First-principles data

r2SCAN gives lithium metaplumbate (Li2PbO3) (C2/c) an energy of formation of -1.58 eV/atom.

r2SCAN+U gives CoTe6O13 (P-1) an energy of formation of -1.18 eV/atom. Measurements on CoTe6O13 (R-3) find a formation enthalpy of -2213 kJ/mol (at 298 K, by acid-solution calorimetry).

r2SCAN gives ReMnC (P63mc) an energy of formation of 0.12 eV/atom.

r2SCAN predicts that Mg6Bi3As (R-3) has an energy of formation of -0.40 eV/atom.

r2SCAN+D3(BJ) predicts that H2InCl5 (P1) has an energy of formation of -0.93 eV/atom.

PET-OMat-S (machine-learned potential) gives SrMgZnSi2 (I-4) an energy of formation of -0.32 eV/atom.

PET-OMat-S (machine-learned potential) predicts that NbMoC2 (P-6) has an energy of formation of -0.20 eV/atom.

r2SCAN predicts that Fe2Rh5Cu (I4/mmm) has an energy of formation of -0.06 eV/atom.

HSE06 predicts that RbTlAu2I4 (I222) has an energy of formation of -0.74 eV/atom.

SevenNet-0 (machine-learned potential) gives Co2Ga3 (P-4c2) an energy of formation of -0.19 eV/atom.

PBEsol predicts that CeNi (Pm-3m) has an energy of formation of -0.14 eV/atom. In the lab, CeNi (Cmcm) shows a formation enthalpy of -60.6 kJ/mol (powder, high-temperature direct synthesis calorimetry).

r2SCAN+rVV10 predicts that CsAgSe (Cmcm) has an energy of formation of -0.80 eV/atom.

RPA@r2SCAN predicts that CaPdO3 (P63mc) has an energy of formation of -1.46 eV/atom.

r2SCAN+SOC predicts that InB4NAs4 (R3m) has an energy of formation of -0.13 eV/atom.

r2SCAN predicts that Fe2Zn (Cmcm) has an energy of formation of 0.03 eV/atom.

r2SCAN gives Co5Zn3 (Cmmm) an energy of formation of 0.05 eV/atom.

RPA@PBEsol predicts that Fe2B3 (Cmcm) (remark: doubtful: it includes the strain energy of another functional's geometry) has an energy of formation of -0.12 eV/atom.

r2SCAN+rVV10 predicts that Al2Te2S (C2) has an energy of formation of -0.70 eV/atom.

HSE06 predicts that perovskite barium tin oxide has an energy of formation of -2.26 eV/atom.

SOGGA gives Y2NiZn (Fm-3m) an energy of formation of -0.32 eV/atom.

r2SCAN+SOC gives Ag3Au2Sn (C2) an energy of formation of -0.03 eV/atom.

r2SCANh predicts that GdIr2 (Fd-3m) has an energy of formation of -0.84 eV/atom. Measurements on GdIr2 (Fd-3m) find a formation enthalpy of -210 kJ/mol, or -0.71 eV/atom (powder, direct synthesis calorimetry).

HSE06 predicts that ScCu4Sn (F-43m) has an energy of formation of -0.22 eV/atom.

r2SCAN gives spinel trinickel tetrasulfide an energy of formation of -0.48 eV/atom. As measured, Ni3S4 (Fd-3m) has a formation enthalpy of -301.2 kJ/mol (298 K).